DFT results

| Formula | Space group | System | experiment | Theory | Remark | Result |
|---|---|---|---|---|---|---|
| LaOS | No. 64 | evaluated at temperature T = 300 K | - | r²SCAN | - | frequency ω at which the normalized cumulative κ<sub>L</sub> of 100 nm grains reaches 50% 80 cm-1; frequency ω at which the normalized cumulative κ<sub>L</sub> of 100 nm grains reaches 90% 316 cm-1 |
| InSc<sub>5</sub>N<sub>6</sub> | No. 123 | - | - | WC | doubtful: the gap is so narrow that the bands may be crossed or inverted | calculated energy band gap 0.13 eV |
| ordered ZrS<sub>0.2</sub>Se<sub>1.8</sub> | No. 156 | biaxially strained by -3% in the (0001) plane | - | rVV10 | - | volume per atom 24.6 Å3/atom |
| tetragonal InGaAs<sub>2</sub>(100) [zincblende (110)]/tetragonal AlInP<sub>2</sub>(100) [zincblende (110)], coincidence cell 2 | - | - | - | HSE | not checked against measurements | valence-band edge of InGaAs<sub>2</sub> above that of AlInP<sub>2</sub> 0.79 eV; conduction-band edge of InGaAs<sub>2</sub> above that of AlInP<sub>2</sub> -0.80 eV |
| Au<sub>4</sub>ReTa<sub>4</sub>Mg<sub>3</sub> | No. 123 | - | - | r²SCAN | - | shear modulus G 54 GPa; Young modulus 143 GPa |
| BaSm2PtO5 | P4/mbm | (100) surface, ending in Sm over 2 O, from the bulk band edges | - | HSE | The ionisation energy lies outside the usual range, so it may be wrong; 4f levels left out | E<sub>vac</sub> − E<sub>VBM</sub> 2.04 eV |
| ThCaK<sub>2</sub>O<sub>4</sub> | No. 10 | - | - | HSE | - | calculated energy band gap 4.96 eV |
| LaAl<sub>0.5</sub>Y<sub>0.5</sub>O<sub>3</sub>/potassium niobate heterojunction, strained to KNbO<sub>3</sub> (001) | - | - | - | a dielectric-dependent hybrid+SOC | - | valence-band edge of LaAl<sub>0.5</sub>Y<sub>0.5</sub>O<sub>3</sub> above that of KNbO<sub>3</sub> -0.163 eV; calculated band gap E<sub>g</sub> of LaAl<sub>0.5</sub>Y<sub>0.5</sub>O<sub>3</sub> 6.745 eV; calculated band gap E<sub>g</sub> of KNbO<sub>3</sub> 2.889 eV |
| MgS0.5625Te0.4375/CdS0.375Se0.625 on MgS0.5625Te0.4375(001) | - | - | - | HSE06+SOC | - | conduction-band edge of CdS<sub>0.375</sub>Se<sub>0.625</sub> above that of MgS<sub>0.5625</sub>Te<sub>0.4375</sub> -1.491 eV; valence-band edge of MgS<sub>0.5625</sub>Te<sub>0.4375</sub> above that of CdS<sub>0.375</sub>Se<sub>0.625</sub> 0.181 eV; calculated band gap E<sub>g</sub> of MgS<sub>0.5625</sub>Te<sub>0.4375</sub> 2.898 eV; calculated band gap E<sub>g</sub> of CdS<sub>0.375</sub>Se<sub>0.625</sub> 1.588 eV |
| EuMg3SiN4 | I4_1/a | - | - | r²SCAN | - | ΔH<sub>f</sub> -1.18 eV atom⁻¹ |
| Ba3Pb2(BO3)3Cl | C2221 | - | - | r²SCAN | - | r2SCAN electronic dielectric constant 3.62 |
| orthorhombic palladium diselenide | - | geometry optimized with r2SCAN | band gap 0.4 eV (distorted pyrite-type orthorhombic) | G0W0@r²SCAN, plus r²SCAN's shift by spin-orbit coupling | - | calculated energy band gap 0.84 eV |
| Ba2Ga3Si2 | C2/m | - | - | r²SCAN | - | main component V<sub>zz</sub> of the EFG tensor at Ba 1.45 ×10²¹ V/m²; asymmetry parameter of the electric field gradient at Ba 0.80; abs(C<sub>Q</sub>) for Ba 8.26 MHz; Ba NQR frequency ν<sub>NQR</sub> (highest line) 4.55 MHz; main component V<sub>zz</sub> of the EFG tensor at Si 1.48 ×10²¹ V/m²; asymmetry parameter of the electric field gradient at Si 0.59 |
| Fr2AgBiCl6 | Fm-3m | - | - | r²SCAN+rVV10 | - | shortest Ag–Cl distance 2.68 angstrom; shortest Bi–Cl distance 2.70 angstrom; shortest Fr–Cl distance 3.81 angstrom |
| Ho4Cd | I4/mmm | - | - | vdW-DF-cx | 4f moments left out | net magnetization 0.00 μB/atom |
| C<sub>12</sub>H<sub>12</sub>N<sub>2</sub>O<sub>2</sub>S<sub>2</sub> | No. 2 | - | - | HSE | - | calculated smallest direct band-gap energy E<sub>g</sub>,dir 4.13 eV; calculated band gap with SOC 4.13 eV |
| Ga<sub>2</sub>ZnAs<sub>2</sub> | No. 156 | - | - | r²SCAN+rVV10 | - | volume per atom 21.2 Å3/atom |
| HgCaNa<sub>2</sub>F<sub>8</sub> | No. 10 | - | - | r²SCAN | - | ΔH<sub>f</sub> -2.46 eV atom⁻¹ |
| amorphous Mg58Al34Si8 oxide | - | - | - | r²SCAN | a learned potential made the glass | calculated bandgap energy with band tails included 3.725 eV |
| aluminum tantalate | No. 12 | - | volume 11.73 Å³/atom (diffraction) | r²SCAN | - | volume per atom 11.7 Å3/atom |
| Rb2HgF6 | Fm-3m | - | - | HISS | doubtful: the run may have ended in a false, metastable or unconverged electronic or spin state | lowest q = 0 optical phonon frequency ν<sub>opt</sub> (minus sign if imaginary) -2174 cm-1 |
| BaSrIrCu | R3m | - | - | r²SCAN+rVV10 | - | spectral position of the reflectivity minimum 560 nm; reflectance at the dip 39 % |
| YSc5Al4 | P4/mmm | - | - | r²SCAN | - | average Bader charge of Sc 1.08 e; average Bader charge of Al -1.41 e |
| BaMgAs2 | Fmm2 | electrons | - | HSE06+SOC | - | maximum PF/τ at 600 K with a Seebeck coefficient of at least 100 μV/K in magnitude 25 ×10¹⁰ W/(m K² s); maximum PF/τ at 900 K with a Seebeck coefficient of at least 100 μV/K in magnitude 44 ×10¹⁰ W/(m K² s) |